Computed values

Formula; Space group; Case; Functional; Remark; Result; experimental value
CaVF7; P21/m; -; r²SCAN; -; "electron effective mass at 16° from the a axis 26 mₑ; electron effective mass perpendicular to that direction 13 mₑ"; -
Mo1 Ni4 Ti5; P4/mmm; -; r²SCAN; -; bulk resistivity times mean free path along the axis where the product is largest 20.4 ×10⁻¹⁶ Ω m²; -
In2 S3; Cmc21; -; r²SCAN+rVV10; -; K_0 40 GPa; In2 S3 (I41/amd): bulk modulus 63 GPa (powder, high-pressure X-ray diffraction)
strontium titanate (100) (Pm-3m) with a magnesium aluminate (100) (Fd-3m) overlayer, coincidence cell 2; -; -; r²SCAN+rVV10; -; d_min (film–substrate) 1.87 angstrom; -
H1 K1 O7 S2; P21/c; -; r²SCAN; without LO-TO splitting; highest optical phonon frequency at Γ 2729 cm^-1; -
CdAlSbTe; R3m; -; r²SCAN+rVV10; -; "ab-plane hole mass 0.32 mₑ; effective hole mass along the crystallographic c axis 1.1 mₑ"; -
Ge2 K3 Pa1 Se6; C2/m; -; r²SCAN+SOC; -; "spin-orbit-induced spin splitting in the valence band 0.00 meV; valence-band spin-splitting coefficient α 0.00 eV Å; magnitude of the conduction-band spin splitting 0.00 meV; linear spin-splitting coefficient of the conduction band 0.00 eV Å"; -
Ca2Zr7O16; R-3; electrons; HSE06+SOC; -; "thermoelectric power at 600 K and a carrier density of 1e+18 cm⁻³ -757 μV K⁻¹; thermoelectric power at 600 K and a carrier density of 1e+19 cm⁻³ -559 μV K⁻¹; thermoelectric power at 600 K and a carrier density of 1e+20 cm⁻³ -360 μV K⁻¹; thermoelectric power at 600 K and a carrier density of 1e+21 cm⁻³ -154 μV K⁻¹"; -